HSE06 hybrid DFT gives monoclinic Zn2CrTa2O8 (space group C2/c, no. 15) a sizes of the largest moments within atomic spheres (Cr) of 3.11 μB.
HSE06 hybrid DFT predicts that ZnCrP2O7 (space group P-1) has a sizes of the largest moments within atomic spheres (Cr) of 3.12 μB.
HSE06 hybrid DFT predicts that monoclinic Li4NiWO6 (space group C2, no. 5) has a sizes of the largest moments within atomic spheres (Ni) of 1.69 μB.
HSE06 hybrid DFT predicts that triclinic C22H36CuN6O12 (space group P-1, no. 2) has a sizes of the largest moments within atomic spheres (Cu) of 0.77 μB.
HSE06 hybrid DFT gives monoclinic Na3RhTi2S6 (space group C2/m, no. 12) a sizes of the largest moments within atomic spheres (Ti) of 0.79 μB.
HSE06 hybrid DFT gives triclinic Re2O4Cl5 (space group P-1, no. 2) a sizes of the largest moments within atomic spheres (Re) of 0.31 μB.
HSE06 hybrid DFT gives Fr2NaTiF6 (space group C2/m) a sizes of the largest moments within atomic spheres (Ti) of 0.73 μB.
HSE06 hybrid DFT predicts that monoclinic FeTi4(PO4)6 (space group C2, no. 5) has a sizes of the largest moments within atomic spheres (Fe) of 3.56 μB.
HSE06 hybrid DFT predicts that AgFeGe2O6 (space group C2/c) has a sizes of the largest moments within atomic spheres (Fe) of 4.02 μB and a sizes of the largest moments within atomic spheres (O) of 0.11 μB.
HSE06 hybrid DFT predicts that hexagonal Mn2Mo3O8 (space group P63mc, no. 186) has a sizes of the largest moments within atomic spheres (Mn) of 4.19 μB. Experiment gives it an ordered moment of 4.2 μB (for Mn, with the two Mn sites' moments constrained to be equal, at 2 K, by neutron diffraction, on a powder).
HSE06 hybrid DFT predicts that orthorhombic VP3O9 (space group P212121, no. 19) has a sizes of the largest moments within atomic spheres (V) of 1.56 μB.
HSE06 hybrid DFT gives tetragonal Sr2Sb (space group P4/nmm, no. 129) a sizes of the largest moments within atomic spheres (Sr) of 0.22 μB.
HSE06 hybrid DFT gives monoclinic SnNbI6 (space group C2/m, no. 12) a sizes of the largest moments within atomic spheres (Nb) of 0.83 μB.
HSE06 hybrid DFT predicts that rhombohedral Pm6BiO12 (space group R-3, no. 148) (remark: 4f moments left out) has a sizes of the largest moments within atomic spheres (O) of 0.18 μB.
HSE06 hybrid DFT gives orthorhombic CsSrPdF6 (space group Imma, no. 74) a sizes of the largest moments within atomic spheres (Pd) of 0.61 μB.
HSE06 hybrid DFT gives monoclinic AgTiF6 (space group C2/m, no. 12) a sizes of the largest moments within atomic spheres (Ag) of 0.67 μB.
HSE06 hybrid DFT predicts that orthorhombic NiP3O9 (space group Pccn, no. 56) has a sizes of the largest moments within atomic spheres (Ni) of 0.97 μB.
HSE06 hybrid DFT predicts that Ag3Ni2PtO6 (space group C2/m) has a sizes of the largest moments within atomic spheres (Ni) of 1.57 μB.
HSE06 hybrid DFT gives trigonal CsLiIrF6 (space group P312, no. 149) a sizes of the largest moments within atomic spheres (Ir) of 0.54 μB.
HSE06 hybrid DFT predicts that monoclinic Ca2HfVO6 (space group P21/c, no. 14) has a sizes of the largest moments within atomic spheres (V) of 0.79 μB.
HSE06 hybrid DFT predicts that rhombohedral Ti4NbS8 (space group R-3m, no. 166) has a sizes of the largest moments within atomic spheres (Ti) of 0.66 μB and a sizes of the largest moments within atomic spheres (Nb) of 0.29 μB.
HSE06 hybrid DFT gives Cu3Mn(PO4)4 (space group Pm) a sizes of the largest moments within atomic spheres (Mn) of 3.28 μB.
HSE06 hybrid DFT predicts that orthorhombic LiV(HPO4)2 (space group P21212, no. 18) has a sizes of the largest moments within atomic spheres (V) of 1.56 μB.
HSE06 hybrid DFT gives Mn3Cr(PO4)6 (space group R3) a sizes of the largest moments within atomic spheres (Mn) of 2.61 μB and a sizes of the largest moments within atomic spheres (Cr) of 0.62 μB.